r2SCAN gives tetragonal Fe2V (I4/mmm, no. 139) a magnetic moment of 1.13 μB/atom. r2SCAN+rVV10 predicts that monoclinic AsSeI (P2_1/c, no. 14) has a V/N of 30.1 Å³ per atom. Experiment gives it a volume of 30.09 Å³/atom (diffraction). HSE06 gives Y2BrCl5 (Pm) a calculated direct gap Eg^dir of 4.91 eV. r2SCAN predicts that LiSr2RhH6 (Fm-3m) has a formation energy per atom of -0.57 eV atom⁻¹. r2SCAN+rVV10 gives cubic BiK6H2Br (Fm-3m, no. 225) a crystallographic density Dx of 2.86 g/cc and a cohesive energy (E_coh) of 2.13 eV atom⁻¹. optB88-vdW gives cubic ordered K0.25Na0.75F (Pm-3m, no. 221) a mixing enthalpy with respect to Fm-3m NaF and Fm-3m KF of 73.27 meV atom⁻¹. r2SCAN+rVV10 predicts that wulfenite (lead molybdenum oxide) (I4_1/a, no. 88) has a K0 of 80 GPa. Experimentally, PbMoO4 (I41/a) has a bulk modulus of 64 GPa (scheelite type, 298 K, K' fixed at 4). r2SCAN gives tetragonal RhRb2H5 (P4_2nm, no. 102) a crystallographic density Dx of 2.87 g/cc and a cohesive energy (E_coh) of 2.57 eV atom⁻¹. HSE06 predicts that cubic Sn19Ga4Rb4 (P-43n, no. 218) has a calculated direct gap Eg^dir of 1.09 eV. r2SCAN predicts that cubic Pd4LaNa (F-43m, no. 216) has a calculated energy gap of 0.00 eV. PBEsol gives Na4Br3F (Pm-3m) an arithmetic mean of the Voigt and Reuss shear moduli of 13.57 GPa, a Young's modulus E in the Hill approximation of 34.18 GPa, a maximum zone-centre phonon frequency ω_max of the modelled cell of 197.4 1/cm, a Poisson's ratio (Voigt–Reuss–Hill average) of 0.260, a vL (polycrystal) of 3.677 km s⁻¹ and a transverse acoustic velocity vT in polycrystalline form of 2.096 km s⁻¹. r2SCAN predicts that orthorhombic Be2Re3Si4 (Immm, no. 71) has a crystallographic density Dx of 10.51 g/cc, a cohesive energy (E_coh) of 5.78 eV atom⁻¹ and an electronic density of states at the Fermi level N(EF) of 0.45 per eV per atom.